We ran r²SCAN on a (11-3)-oriented Ca8Ti7SiO24 surface (space group P-1) and found that its specific surface energy is 1.18 J/m². We ran r²SCAN on Nb3Ru4Cu (space group I4/mmm) and found that its volume-specific absorption cross-section σ_abs/V of a small sphere in H₂O (400–700 nm) is 6.6 μm²/μm³ and its volume-specific absorption cross-section σ_abs/V of a small sphere in H₂O (700–1350 nm) is 2.1 μm²/μm³. When MgCdSi2As4 (space group I-4) is calculated with r²SCAN, the max. phonon frequency is 416 cm^-1, the maximum longitudinal phonon frequency at the Gamma point is 407 cm^-1, the first moment of the normalized phonon density of states is 212 cm^-1, the Debye temperature ΘD based on the mean phonon frequency ⟨ω⟩ is 408 K, the largest gap in the vibrational density of states (VDOS) is 58 cm^-1 and the ZPE is 39.5 meV atom⁻¹. In experiments on YbPt2B (P6222), a = 5.249, c = 7.874 Å (hexagonal CePt2B-type, powder X-ray diffraction). We ran r²SCAN on YbPt2B (space group P6222) and found that its unit cell dimension a is 5.389 Å, its c lattice constant is 7.664 Å, its D_calc is 14.84 g/cm3, its mean nearest-neighbour distance is 2.311 Å and its closest atom–atom distance is 2.087 Å. When Li2BeGeSe4 (space group I-4) is calculated with r²SCAN, the elastic stiffness C11 is 65.1 GPa, the elastic stiffness C12 is 23.6 GPa, the elastic stiffness C13 is 36.6 GPa, the elastic stiffness C33 is 56.5 GPa, the elastic stiffness C44 is 33.4 GPa and the elastic stiffness C66 is 22.2 GPa. When Mo4Fe3 (space group P6/mmm) is calculated with r2SCAN + spin-orbit coupling, the Fe orbital moment for magnetization along the c axis is 0.089 μB and the Fe orbital moment for magnetization along the a axis is 0.055 μB. When Ba2CePaO6 (space group Fm-3m) is calculated with r²SCAN, the magnitude of ms(Ce) with SOC is 0.87 μB and the net spin magnetisation including spin-orbit coupling is 0.99 μB per formula unit. When Au3Ag (space group Cmmm) is calculated with optB88-vdW, the formation enthalpy is -0.04 eV per atom. We ran r2SCAN+rVV10 on AlTe (space group P63/mmc) and found that its D_calc is 4.09 g/cm3, its energy above the convex hull of competing phases is 3 meV atom⁻¹ and its E_coh is 3.55 eV per atom. We ran r2SCAN+U on LiVF4 (space group P2/c) and found that its hole band mass in a direction inclined at 17° to [001] is 22 mₑ. When wurtzite CdS is calculated with r2SCAN+rVV10, the shortest Cd–S bond length is 2.53 Å. We ran r2SCAN+rVV10 on AgCSO3F3 (space group R-3) and found that its calculated minimum direct energy gap is 3.94 eV.